First-principles data

[Boltzmann equation in r2SCAN] TaNbO4 (space group I41md), temperature: 300, grain: 20: mean lattice thermal conductivity at 300 K by the Boltzmann equation in r2SCAN = 2.69 W/(m K), lattice thermal conductivity in its worst direction at 300 K by the Boltzmann equation in r2SCAN = 2.52 W/(m K), ratio of the best direction's lattice thermal conductivity to the worst's at 300 K by the Boltzmann equation in r2SCAN = 1.20, mean width of the phonons, as a share of their frequency, at 300 K by the Boltzmann equation in r2SCAN = 7.04 %, share of the lattice thermal conductivity that is tunnelling between modes at 300 K by the Boltzmann equation in r2SCAN = 28.38 %, mean lattice thermal conductivity in r2SCAN at 300 K in grains of 20 nm = 2.02 W/(m K)
[DFT-PBEsol] AuCs2I (space group R-3m): bulk modulus = 10 GPa
[r2SCAN+U and HSE06] ScVO3 (space group R-3): static dielectric constant = 17.7
[r2SCAN+rVV10] V2O5 (space group Cm): volume = 12.7 Å³ per atom [experiment: V2O5 (Pmmn): volume 12.91 Å³/atom (diffraction)]